{"formula": "Pd2Cu8Zn", "sg": "P-1", "xc": "r2SCAN", "E_form [eV atom⁻¹]": -0.10}
{"formula": "klockmannite CuSe", "sg": "P63/mmc", "case": "p-type carriers", "xc": "r²SCAN + SOC", "remark": "The undoped crystal's own electrons and holes change the coefficient by 10 μV/K or more up to 10²¹ per cm³ at 300 K, up to 10²¹ at 600 K and up to 10²¹ at 900 K, and the second set's often at heavier doping and lower temperature too. Those values hang on the overlap, and on giving electrons and holes the same relaxation time. r2SCAN can close a real gap", "S (600 K, doping 1e+18 cm⁻³) [uV/K]": 16, "S (600 K, doping 1e+19 cm⁻³) [uV/K]": 16, "S (600 K, doping 1e+20 cm⁻³) [uV/K]": 16, "S (600 K, doping 1e+21 cm⁻³) [uV/K]": 14}
{"formula": "SnS monolayer on a Cr (100) electrode", "xc": "r²SCAN+rVV10", "remark": "the sheet didn't stay whole", "unrelaxed work of adhesion [J/m^2]": 4.603, "contact work function [eV]": 4.154, "change in E_vac after adding the 2D layer [eV]": -0.024}
{"formula": "Sr3La3Bi2Se4(01-13) slab", "sg": "P-3m1", "xc": "r²SCAN+rVV10", "specific surface energy [J/m^2]": 0.70}
{"formula": "Y2Zr2S7", "sg": "Imm2", "xc": "HSE06", "calculated min. direct gap [eV]": 0.74, "calculated band gap in the presence of spin-orbit coupling [eV]": 0.58, "calculated E_g^dir (with SOC) [eV]": 0.73}
{"formula": "CaAg2Al2", "sg": "I4/mmm", "xc": "r2SCAN", "V_zz(Al) [×10²¹ V/m²]": -0.50, "quadrupole asymmetry parameter for aluminum": 0.00, "Al quadrupolar coupling constant C_Q (absolute value) [MHz]": 1.79, "highest pure quadrupole resonance frequency of aluminum [MHz]": 0.536}
{"formula": "Ag2MnSbSe4", "sg": "Pmn21", "case": "neutral vacant Ag site (Va_{Ag}), 32-atom simulation cell, with respect to the elemental phases", "xc": "r2SCAN", "formation energy [eV]": 0.41}
{"formula": "CaAgAs", "sg": "P4/nmm", "xc": "r2SCAN", "Ag–As nearest-neighbor distance [Å]": 2.82, "Ca–As nearest-neighbor distance [Å]": 3.01}
{"formula": "Mn9Co8Al18As", "sg": "C2/m", "xc": "r2SCAN", "E_form [eV atom⁻¹]": -0.34}
{"formula": "NaIn2GaI4", "sg": "P2/m", "case": "neutral I-on-Na antisite (I_{Na}), supercell of 32 atoms", "xc": "PBEsol", "remark": "doubtful", "total magnetic moment per cell [μ_B]": 0.495, "largest on-site spin moment [μ_B]": 0.118}
{"formula": "1T-HfS2", "case": "Ta incorporated on the Hf sublattice (Ta_{Hf})", "xc": "HSE06", "emission FWHM at 300 K for hole capture in charge state 0 [eV]": 0.32}
{"formula": "Rb2MnI4", "sg": "P21/m", "xc": "r²SCAN+U+rVV10", "E_form [eV atom⁻¹]": -1.35}
{"formula": "Ti5NbMn4", "sg": "P4/mmm", "xc": "r2SCAN", "Ti–Mn nearest-neighbor distance [Å]": 2.56, "Ti–Nb nearest-neighbor distance [Å]": 2.92}
{"formula": "HfMn2", "sg": "P63/mmc", "xc": "r2SCAN", "density of states at the Fermi level with spin-orbit coupling [per eV per atom]": 0.69, "cohesion energy calculated with SO coupling [eV atom⁻¹]": 4.33}
{"formula": "MoPd5", "sg": "P-62m", "xc": "r2SCAN", "ρ(300 K) [μΩ cm]": 46.7}
{"formula": "Mg3RhAl3Si2", "sg": "P-62m", "xc": "PBEsol", "lowest optical phonon frequency at Γ (imaginary shown as negative) [1/cm]": 156.6, "e-ph resistivity at 300 K (I ∥ ab) [μΩ cm]": 17.38, "c-axis electron-phonon resistivity at 300 K [μΩ cm]": 14.07, "EPC constant λ": 0.419, "average distance an electron travels between collisions at 300 K [nm]": 8.356}
{"formula": "CaLaIr2Zn", "sg": "Imm2", "xc": "r2SCAN", "La quadrupolar coupling constant C_Q (absolute value) [MHz]": 64.2, "highest pure quadrupole resonance frequency of lanthanum [MHz]": 13.4, "V_zz(Zn) [×10²¹ V/m²]": 10.9, "quadrupole asymmetry parameter for zinc": 0.47, "Zn quadrupolar coupling constant C_Q (absolute value) [MHz]": 32.3, "highest pure quadrupole resonance frequency of zinc [MHz]": 9.30}
{"formula": "Nb9Mo7", "sg": "Pm-3m", "xc": "r2SCAN", "avg. Bader charge (Nb) [e]": 0.46, "avg. Bader charge (Mo) [e]": -0.59}
{"formula": "orthorhombic YF3 (010) grown on orthorhombic In4Te3 (010)", "xc": "r²SCAN+rVV10", "W_sep [J/m^2]": 0.21, "minimum interfacial distance [Å]": 2.60, "interface dipole Δ [eV]": -0.03}
{"formula": "Ba2V3O9", "sg": "P21", "xc": "r²SCAN+U", "largest local moment [μ_B]": 0.72, "saturation magnetisation μ_0M_s [T]": 0.00, "energy by which FM order is favored over the best competing order [meV per magnetic atom]": -2}
{"formula": "CaSeO3", "sg": "P21/c", "case": "Sb incorporated on the Se sublattice (Sb_{Se}), 1 in every 8 substituted", "xc": "r²SCAN+D4", "energy of substitution [eV]": 0.39}
{"formula": "Ba3Sb", "sg": "P21/m", "xc": "r²SCAN+rVV10", "layer thickness d (between outermost atomic centres) [Å]": 7.88, "interlayer d-spacing of the bulk [Å]": 11.20, "shortest interlayer contact [Å]": 4.59}
{"formula": "Y6NiBr10", "sg": "P-1", "xc": "r²SCAN+rVV10", "volume [Å3/atom]": 30.2}
{"formula": "M-YTaO4", "case": "1.5 GPa", "experiment": "YTaO4 (P2/c) at ambient pressure: volume = 12.22 Å³/atom (diffraction)", "xc": "r2SCAN", "volume [Å3/atom]": 12.2}
{"formula": "Y2ScPt6Pd3", "sg": "C2/m", "case": "-1.5% biaxial strain in the (010) plane", "xc": "r2SCAN", "volume [Å3/atom]": 16.4}
{"formula": "LaCu2Ge2", "sg": "I4/mmm", "xc": "r2SCAN", "volume [Å3/atom]": 18.1}
{"formula": "NiZnAl4", "sg": "I4/mcm", "xc": "r2SCAN", "magnetic moment [Bohr magnetons per atom]": 0.00}
{"formula": "MnRh2Al", "sg": "Fm-3m", "case": "Co substituting for Mn, 1 in 8", "xc": "PET-OMat-S (machine-learned potential)", "energy of substitution [eV]": 1.08}
{"formula": "Cu2Al2TeSe3", "sg": "C2", "case": "Mg incorporated on the Cu sublattice (Mg_{Cu})", "xc": "r²SCAN with HSE06 band edges", "ε(1-/1+) − E_v [eV]": 1.94, "E_c − ε(1-/1+) [eV]": 0.15}
{"formula": "TaSi2 contact to Si (110), with Te segregated at the interface", "xc": "r2SCAN", "interfacial energy [J/m^2]": 1.64}
{"formula": "K2SnTe3(201) slab", "sg": "C2/m", "xc": "r2SCAN", "specific surface energy [J/m^2]": 0.08}
{"formula": "Cs2Ag2CaCl6", "sg": "C2/m", "xc": "r²SCAN+rVV10", "E_hull [meV per atom]": 56, "cohesive energy [eV atom⁻¹]": 3.48, "volumetric mass density [g/cm3]": 3.65}